Computed values

CaNi2P2 (I4/mmm) by r2SCAN meta-GGA => phonon-limited resistivity at 300 K along the most conductive direction (r2SCAN) 9.62 micro-ohm cm, resistivity anisotropy ρ_max/ρ_min (r2SCAN) 1.91, Ziman resistivity ρe-ph at T = 77 K (r²SCAN) 1.79 micro-ohm cm, phonon-limited temperature coefficient of resistivity α (r2SCAN, 300 K) 0.38 % per K, electron transport lifetime τtr at 300 K (Drude model, r2SCAN) 15.7 fs, Drude plasma frequency calculated with r2SCAN 4.70 eV
C49 hafnium disilicide (Cmcm, no. 63) by r2SCAN meta-GGA => phonon-limited resistivity at 300 K along the most conductive direction (r2SCAN) 12.09 micro-ohm cm, resistivity anisotropy ρ_max/ρ_min (r2SCAN) 3.06, Ziman resistivity ρe-ph at T = 77 K (r²SCAN) 1.77 micro-ohm cm, phonon-limited temperature coefficient of resistivity α (r2SCAN, 300 K) 0.402 % per K, electron transport lifetime τtr at 300 K (Drude model, r2SCAN) 18.5 fs, Drude plasma frequency calculated with r2SCAN 3.97 eV; vs expt.: plasma energy 1.5 eV (Drude parameters from optical data collated by Nava et al.)